Compound & Symmetry & System & Method & Remark & Result & experiment \\
\hline
Nb5MoRu4 & P4/mmm & - & WC & - & density of states within about 0.2 eV of the Fermi level 1.126 states/eV per atom & - \\
Zr8Co2Rh & C2/m & - & r²SCAN & - & field gradient Vzz (Co) 5.41 ×10²¹ V/m²; field gradient's asymmetry (Co) 0.60; quadrupole coupling size (Co) 55.0 MHz; highest NQR line (Co) 11.3 MHz; field gradient Vzz (Rh) -3.96 ×10²¹ V/m²; field gradient's asymmetry (Rh) 0.13 & - \\
Mg8Hg7RuSe8S7Cl & Cm & - & r²SCAN+rVV10 & - & largest atomic moment 1.78 μB; magnetisation 0.00 T; lead of parallel spins over the best other order -54 meV per magnetic atom & - \\
CsTlZrTe3 & P21/c & temperature: 300 & Boltzmann equation in PET-MAD, on a structure that the potential relaxed and DFT didn't & - & mean lattice thermal conductivity at 300 K by the Boltzmann equation in a learned potential 0.30 W/(m K); lattice thermal conductivity in its best direction at 300 K by the Boltzmann equation in a learned potential 0.60 W/(m K); lattice thermal conductivity in its worst direction at 300 K by the Boltzmann equation in a learned potential 0.15 W/(m K); ratio of the best direction's lattice thermal conductivity to the worst's at 300 K by the Boltzmann equation in a learned potential 4.13; mean lattice thermal conductivity with one isotope of each element at 300 K by the Boltzmann equation in a learned potential 0.31 W/(m K); mean width of the phonons, as a share of their frequency, at 300 K by the Boltzmann equation in a learned potential 7.04 % & - \\
rhombohedral barium titanate & - & - & r²SCAN & - & bulk modulus 115 GPa & bulk modulus = 124 GPa (rhombohedral perovskite, 175 K, high-pressure neutron powder diffraction) \\
Tl2TcI4Cl2 & C2/m & - & HSE06 & - & calculated band gap 1.64 eV & - \\
TaNi2Si2 & I4/mmm & - & MS-PBEl & - & energy of formation -0.46 eV/atom & - \\
Mg3Hg12TiS16 & I-43m & (310) surface & r²SCAN+rVV10 & perhaps lowered by a distortion & surface energy 0.41 J/m2 & - \\
tetragonal strontium hafnate & I4/mcm & - & HSE06 & - & lattice constant a 5.746 Å; lattice constant c 8.288 Å & - \\
Sc11Nb3O24 & P1 & Mg(Sc) defect, at (0.02, 0.8, 0.68), Wyckoff 1a & r²SCAN with HSE06 band edges & further charges may be stable & unpaired electrons (charge +2) 1; unpaired electrons (charge 0) 1; unpaired electrons (charge -1) 0.00 & - \\
Y2NiAlO6 & P21/c & - & r²SCAN+U & - & Curie Weiss temperature 5.5 K & - \\
LaPt2Al3 & C2/m & (100) facet & r²SCAN & - & surface energy 1.37 J/m2 & - \\
C7H7N5O2S & P-1 & - & r²SCAN+rVV10 & - & shear modulus 6.9 GPa; Young's modulus 17.5 GPa; Poisson ratio 0.27; density 1.66 g/cm³; hydrostatic bulk modulus 12.4 GPa; universal anisotropy index 3.7 & - \\
AlB2-type manganese diboride & P6/mmm & - & revPBE & - & energy of formation -0.31 eV/atom & formation enthalpy = -94.1 kJ/mol (hexagonal, 298.15 K) \\
InGaTe5 & Cmc21 & - & r²SCAN+D3(BJ) & - & volume 34.1 Å³/atom & - \\
Zr3Ni2AuAl3 & P-62m & - & r²SCAN & - & volume 16.8 Å³/atom & - \\